Formula & Symmetry & System & Method & Result & expt. \\
\hline
trigonal Li$_9$Cr$_2$F$_{15}$ & P$\bar{3}$, No. 147 & - & harmonic phonons (r2SCAN+U, with PBEsol+U's Born charges) & ratio of upper to lower edge of the lowest phonon band gap (r2SCAN+U, 1 if no gap) 1; zero-point energy (r2SCAN+U) 61.2 meV per atom; r2SCAN+U vibrational entropy S$_{vib}$ at 298 K 491 J/(mol K); vibrational heat capacity C$_v$ at 298 K from r2SCAN+U harmonic phonons 517 J/(mol K) & - \\
cubic CaCu$_3$Co$_4$O$_{12}$ & Im$\bar{3}$, No. 204 & element: Cu & PBEsol, harmonic, at constant volume & constant-volume heat capacity at 298 K (PBEsol, harmonic approximation) 372 J/(mol K) & - \\
tetragonal KLiZnCl$_4$ & I$\bar{4}$, No. 82 & - & a learned potential, harmonic, on a structure that the potential relaxed and DFT didn't & first phononic band gap edge ratio from a machine-learned interatomic potential (upper/lower, 1 when there is no gap) 1.27; zero-point energy from a machine-learned potential 32.0 meV per atom; harmonic lattice entropy at 298 K from ML force field phonons 248.5 J/(mol K) & - \\
rock-salt PbTe & Fm-3m & - & PET-OMAD-S (machine-learned potential) & direction-averaged CLTE at 300 K 25.21 ppm/K; Gruneisen gamma at 300 K 2.507; constant-pressure heat capacity at 300 K 52.20 J/(mol K); entropy at 298.15 K 111.12 J/(mol K) & linear thermal expansion coefficient 19.6 10⁻⁶/K (300 K, X-ray diffraction), Grüneisen parameter 2.03 (rocksalt, X-ray diffraction), heat capacity 50.5 J/(mol K) (298 K), standard entropy 110 J/(mol K) (298.15 K, evaluated compilation) \\
rhombohedral MnMo$_2$O$_7$ & R$\bar{3}$, No. 148 & - & PET-OMat, quasi-harmonic to first order, at constant pressure (on a structure that the potential relaxed and DFT didn't) & molar heat capacity C$_p$ at 300 K using a machine-learning force field 196 J/(mol K) & - \\
delafossite CuGaO2 & R-3m & at 15 GPa & PBEsol & lowest zone-center optical phonon frequency (negative if imaginary) 125.7 cm-1; direction-averaged CLTE at 300 K 4.512 ppm/K; CTE perpendicular to c at 300 K 6.895 ppm/K; α$_c$ at 300 K -0.254 ppm/K; Gruneisen gamma at 300 K 0.966; constant-pressure heat capacity at 300 K 74.44 J/(mol K) & - \\
TlScS2 & P63/mmc & element: Tl & r2SCAN+rVV10, harmonic & band-edge frequency ratio f$_{upper}$/f$_{lower}$ of the first phononic bandgap calculated with r2SCAN (1 if no gap exists) 1; r2SCAN-calculated energy of zero-point motion 31.9 meV per atom; r²SCAN-calculated S$_{vib}$ at 298 K 147.6 J/(mol K); r²SCAN-calculated harmonic lattice heat capacity C$_v$ at 298 K 92.8 J/(mol K); mean vibration frequency of thallium atoms with the r²SCAN meta-GGA 41 cm-1; r2SCAN+vdW rms vibrational amplitude of Tl per Cartesian direction at 298 K 0.175 Å & - \\
monoclinic MnBO$_3$ & C2/c, No. 15 & - & a learned potential, quasi-harmonic to first order, at constant pressure, on a structure that the potential relaxed and DFT didn't & molar heat capacity C$_p$ at 300 K using a machine-learning force field 77.0 J/(mol K) & - \\
tetragonal Zr$_5$F$_{16}$ & P4/nnc, No. 126 & - & a learned potential, harmonic, on a structure that the potential relaxed and DFT didn't & first phononic band gap edge ratio from a machine-learned interatomic potential (upper/lower, 1 when there is no gap) 1; zero-point energy from a machine-learned potential 56.4 meV per atom; harmonic lattice entropy at 298 K from ML force field phonons 424 J/(mol K) & - \\
cubic La$_4$MgRh$_6$Ge$_6$ & Im$\bar{3}$m, No. 229 & - & PET-MAD, quasi-harmonic to first order, at constant pressure, on a structure that the potential relaxed and DFT didn't & molar heat capacity C$_p$ at 300 K using a machine-learning force field 413 J/(mol K) & - \\
cubic dipotassium monosulfide (K$_2$S) & Fm$\bar{3}$m, No. 225 & - & PET-OMAD-S (machine-learned potential) & direction-averaged CLTE at 300 K 31.63 ppm/K; Gruneisen gamma at 300 K 1.541; constant-pressure heat capacity at 300 K 75.60 J/(mol K); entropy at 298.15 K 118.98 J/(mol K) & heat capacity 74.68 J/(mol K) (298.15 K) \\
trigonal NaScP$_2$Se$_6$ & P$\bar{3}$1c, No. 163 & - & a learned potential, harmonic, at constant volume, on a structure that the potential relaxed and DFT didn't & constant-volume heat capacity C$_V$ at 298 K (MLIP, harmonic approximation) 225 J/(mol K) & - \\
ilmenite magnesium metastannate (MgSnO3) & - & - & PBEsol & direction-averaged CLTE at 300 K 7.627 ppm/K; Gruneisen gamma at 300 K 1.241; constant-pressure heat capacity at 300 K 95.40 J/(mol K); entropy at 298.15 K 83.55 J/(mol K) & - \\
rhombohedral zirconium sulfocarbide (Zr$_2$CS) & R3m, No. 160 & - & PET-MAD, harmonic (on a structure that the potential relaxed and DFT didn't) & first phononic band gap edge ratio from a machine-learned interatomic potential (upper/lower, 1 when there is no gap) 1.48; zero-point energy from a machine-learned potential 53.5 meV per atom; harmonic lattice entropy at 298 K from ML force field phonons 88.4 J/(mol K); constant-volume heat capacity C$_V$ at 298 K (MLIP, harmonic approximation) 83.6 J/(mol K) & - \\
TiNiGe half-Heusler & - & - & PET-OMAD-S (machine-learned potential) & lowest zone-center optical phonon frequency (negative if imaginary) 241.3 cm-1; direction-averaged CLTE at 300 K 8.677 ppm/K; Gruneisen gamma at 300 K 1.492; constant-pressure heat capacity at 300 K 68.67 J/(mol K); entropy at 298.15 K 78.54 J/(mol K) & - \\
LiSrScF6 & P-31c & - & r2SCAN, harmonic & band-edge frequency ratio f$_{upper}$/f$_{lower}$ of the first phononic bandgap calculated with r2SCAN (1 if no gap exists) 1.02; r2SCAN-calculated energy of zero-point motion 49.2 meV per atom; r²SCAN-calculated S$_{vib}$ at 298 K 228.6 J/(mol K) & - \\
zinc-blende cadmium(II) selenide (CdSe) & - & - & PBE & direction-averaged CLTE at 300 K 6.105 ppm/K; Gruneisen gamma at 300 K 0.614; constant-pressure heat capacity at 300 K 48.50 J/(mol K); entropy at 298.15 K 88.18 J/(mol K) & CdSe (P63mc): linear thermal expansion coefficient 3.8 10⁻⁶/K (300 K), heat capacity 11.8 cal/(mol K); CdSe (α, P63mc): standard entropy 85 J/(mol K) (298.15 K, second law evaluation, transpiration vapour pressure) \\
cadmium(II) telluride (CdTe) & - & - & PBEsol & direction-averaged CLTE at 300 K 5.268 ppm/K; Gruneisen gamma at 300 K 0.557; constant-pressure heat capacity at 300 K 48.82 J/(mol K); entropy at 298.15 K 95.02 J/(mol K) & linear thermal expansion coefficient 4.9 10⁻⁶/K (zincblende, average), Grüneisen parameter -0.85 (zincblende, low-temperature limit, from thermal expansion), heat capacity 49.2 J/(mol K) (cubic, 300 K), standard entropy 100.4 J/(mol K) (298 K) \\
ottemannite ditin trisulfide (Sn2S3) & Pnma, No. 62 & temperature: 300 & self-consistent phonons (a learned potential corrected by r2SCAN+rVV10, on DFT's structure as the potential relaxed it when warm) & SCPH vibrational entropy S$_{vib}$ at 300 K (r2SCAN-corrected potential) 166.0 J/(mol K); temperature above which the structure is dynamically stable by SCPH with a machine-learning potential corrected to r2SCAN 0.0 K & - \\
hexagonal TiCuSn & P6$_3$mc, No. 186 & element: Sn & r2SCAN, harmonic, at constant volume & r²SCAN-calculated harmonic lattice heat capacity C$_v$ at 298 K 70.8 J/(mol K) & - \\
triclinic lanthanum cobaltate (LaCoO$_3$) & P$\bar{1}$, No. 2 & - & PET-OMat, harmonic, on a structure that the potential relaxed and DFT didn't & first phononic band gap edge ratio from a machine-learned interatomic potential (upper/lower, 1 when there is no gap) 1; zero-point energy from a machine-learned potential 50.3 meV per atom; harmonic lattice entropy at 298 K from ML force field phonons 120.0 J/(mol K) & - \\
Nb3Bi & Pm-3n & - & PET-MAD, by thermodynamic integration & uMLIP-predicted melting point 1469 K; latent heat of fusion (universal MLIP) 83.2 kJ/mol; volume change on melting (universal potential) 17.4 % & - \\
rutile tin(IV) oxide (SnO2) & - & at 3 GPa & PBEsol & lowest zone-center optical phonon frequency (negative if imaginary) 89.42 cm-1; direction-averaged CLTE at 300 K 2.805 ppm/K; CTE perpendicular to c at 300 K 2.286 ppm/K; α$_c$ at 300 K 3.844 ppm/K; Gruneisen gamma at 300 K 0.661; constant-pressure heat capacity at 300 K 56.01 J/(mol K) & SnO2 (P42/mnm) at ambient pressure: linear thermal expansion coefficient 3.4 10⁻⁶/K (298 K), Grüneisen parameter 0.88, heat capacity 52.59 J/(mol K) (298.15 K, evaluated compilation); SnO2 (rutile, P42/mnm) at ambient pressure: linear thermal expansion coefficient 4 10⁻⁶/K (in the basal plane), linear thermal expansion coefficient 3.7 10⁻⁶/K (along c) \\
cubic Ca$_4$SeS$_3$ & Pm$\bar{3}$m, No. 221 & - & PBEsol & direction-averaged CLTE at 300 K 14.02 ppm/K; Gruneisen gamma at 300 K 1.487; constant-pressure heat capacity at 300 K 189.36 J/(mol K); entropy at 298.15 K 238.16 J/(mol K) & - \\
cubic antiperovskite Sr$_3$NBi & - & - & PET-OMAD-S (machine-learned potential) & direction-averaged CLTE at 300 K 17.46 ppm/K; Gruneisen gamma at 300 K 1.733; constant-pressure heat capacity at 300 K 121.25 J/(mol K); entropy at 298.15 K 203.80 J/(mol K) & - \\
D019 trititanium aluminide (Ti3Al) & - & at 4.5 GPa & PET-OMAD-S (machine-learned potential) & entropy at 298.15 K 99.72 J/(mol K) & - \\
monoclinic NBrO$_2$F$_4$ & C2/m, No. 12 & - & a learned potential, harmonic, on a structure that the potential relaxed and DFT didn't & first phononic band gap edge ratio from a machine-learned interatomic potential (upper/lower, 1 when there is no gap) 1.06; zero-point energy from a machine-learned potential 73.1 meV per atom; harmonic lattice entropy at 298 K from ML force field phonons 219.2 J/(mol K) & - \\
tetragonal NbRh & P4/mmm, No. 123 & - & PBEsol & lowest zone-center optical phonon frequency (negative if imaginary) 158.9 cm-1; direction-averaged CLTE at 300 K 8.060 ppm/K; CTE perpendicular to c at 300 K 9.649 ppm/K; α$_c$ at 300 K 4.883 ppm/K; Gruneisen gamma at 300 K 2.241; constant-pressure heat capacity at 300 K 49.40 J/(mol K) & - \\
cubic trisodium arsenide (Na$_3$As) & Fm$\bar{3}$m, No. 225 & temperature: 300 & self-consistent phonons (a learned potential corrected by PBEsol, on DFT's structure as the potential relaxed it when warm) & vibrational Helmholtz free energy F$_{vib}$ at T = 300 K from SCPH calculations with a PBEsol-corrected interatomic potential -45.2 meV per atom; lattice vibrational contribution to the entropy at 300 K within SCPH on a PBEsol-corrected potential 159.6 J/(mol K); temperature above which SCPH gives no imaginary phonon modes (PBEsol-corrected potential) 50 K & Na3As (P63/mmc): standard entropy 130 J/(mol K) (single crystal, 298.15 K) \\
trigonal platinum ditelluride (PtTe$_2$) & P$\bar{3}$m1, No. 164 & - & PBEsol & lowest zone-center optical phonon frequency (negative if imaginary) 105.7 cm-1; direction-averaged CLTE at 300 K 10.81 ppm/K; Gruneisen gamma at 300 K 1.163; constant-pressure heat capacity at 300 K 74.19 J/(mol K); entropy at 298.15 K 122.10 J/(mol K) & linear thermal expansion coefficient 5.8 10⁻⁶/K (Cd(OH)2 type, powder, along a, 293 to 1143 K, high-temperature X-ray diffraction), heat capacity 75.12 J/(mol K) (298.15 K, adiabatic calorimetry), standard entropy 122 J/(mol K) (298.15 K, relaxation and adiabatic calorimetry from 2 K) \\
zinc telluride (ZnTe) & - & - & LDA & direction-averaged CLTE at 300 K 7.640 ppm/K; Gruneisen gamma at 300 K 0.868; constant-pressure heat capacity at 300 K 48.22 J/(mol K); entropy at 298.15 K 80.02 J/(mol K) & linear thermal expansion coefficient 8.2 10⁻⁶/K (300 K), Grüneisen parameter 0.07 (zincblende, low-temperature limit, from thermal expansion), heat capacity 49.52 J/(mol K) (298.15 K, adiabatic calorimetry), standard entropy 79.496 J/(mol K) \\
cubic LiRuIn$_2$ & Fm$\bar{3}$m, No. 225 & - & PBEsol & lowest zone-center optical phonon frequency (negative if imaginary) 147.6 cm-1; direction-averaged CLTE at 300 K 13.34 ppm/K; Gruneisen gamma at 300 K 1.868; constant-pressure heat capacity at 300 K 95.80 J/(mol K); entropy at 298.15 K 137.00 J/(mol K) & - \\